DFT results

crystal  symmetry  case  theory  atomic volume [Å³/atom]  lab value
BaPd3Pb2  P6/mmm  -  r2SCAN  24.1  -
K2Ge3O7  P-42_1m  -  r2SCAN+rVV10  15.3  -
Bi2Be2O5  C2/c  -  HSE06  11.7  -
Cd13Sb10  P-1  -  r2SCAN+rVV10  28.0  -
Hg3GeF6  P2/m  -  rev-vdW-DF2  18.5  -
MoP  P-6m2  -  PBE  14.6  volume = 14.35 Å³/atom (diffraction)
NaZrS2  R-3m  -  r2SCAN+rVV10  19.5  -
Pt5ZnP  P4/mmm  -  r2SCAN  15.0  -
BaCa3Cu  Cmcm  -  PBE  39.0  -
hexagonal ZnS  -  (0001) in-plane biaxial strain of +0.75%  LDA  18.9  unstrained ZnS (P63mc): volume = 19.81 Å³/atom (diffraction)
Cs2Zn3Se4  Ibam  -  r2SCAN  28.9  -
AgAl  P6_3/mmc  -  PBEsol  16.2  AgAl (R-3m): volume = 17.18 Å³/atom (diffraction)